Computed values

Calculations on the cesium nickel arsenide Cs2NiAs2 [Ibam] with HSE06 yield a computed energy band gap of 0.00 eV. With r²SCAN, we obtain for ordered MnAs0.25P0.75 [Pm] an rms Fermi velocity of 2.54 10⁵ m/s. With r2SCAN+U, we obtain for the iron molybdenum fluoride FeMoF6 [Imma] a current spin polarization P (maximized over direction) of 0.0 %, a maximal altermagnetic spin-splitting energy of 0.00 eV, a mean altermagnetic spin-splitting energy ⟨ΔE⟩ of 0.000 eV and an E(lowest non-altermagnetic order) − E(lowest altermagnetic order) of -3.1 meV per magnetic atom. Experimentally, CaF2 (Fm-3m) has a volume of 13.59 Å³/atom (298 K, diffraction). With PBEsol, we obtain for fluorite CaF2 a volume per atom of 13.3 Å^3/atom. Calculations on ScGa2AlN4 [Cmmm] with MACE-MPA-0 (machine-learned potential) yield a GH of 107.6 GPa, a Young's modulus (Voigt–Reuss–Hill average) of 273.3 GPa, a Poisson's ratio (Hill) of 0.270, a polycrystalline longitudinal elastic wave velocity vl of 7.814 km/s, a polycrystalline transverse sound velocity of 4.386 km/s and a Debye temperature derived from elastic moduli of 676.2 K. With r2SCAN+rVV10, we obtain for the rubidium lead sulfide Rb2Pb2S3 [C2/c] a ρ of 4.79 g/cm^3, an E_hull (compound itself excluded from the hull) of 11 meV atom⁻¹ and a cohesion energy of 3.39 eV per atom. Calculations on the zirconium chloride ZrCl4 [I4_1/amd] with r2SCAN+rVV10 yield a magnetic moment of 0.00 μB/atom. With r2SCAN+rVV10, we obtain for the (0001) K4TeI2 surface [P-3m1] a surface ionisation energy of 5.48 eV. With rSCAN, we obtain for TiSiC2 [P-4m2] a hole eff. mass (directional harmonic avg.) of 1.229 m0. Calculations on the Hf-Tc-Pd compound Hf2TcPd [Fm-3m] with PBEsol yield a magnetic moment of 0.00 μB/atom. Calculations on the Li-Ni-Pb compound Li2NiPb [F-43m] with r²SCAN yield a volume per atom of 15.3 Å^3/atom. Calculations on Ti3NbCN3 [R3m] with isotropic Eliashberg theory in PBEsol yield an isotropic Eliashberg Tc of 7.8 K.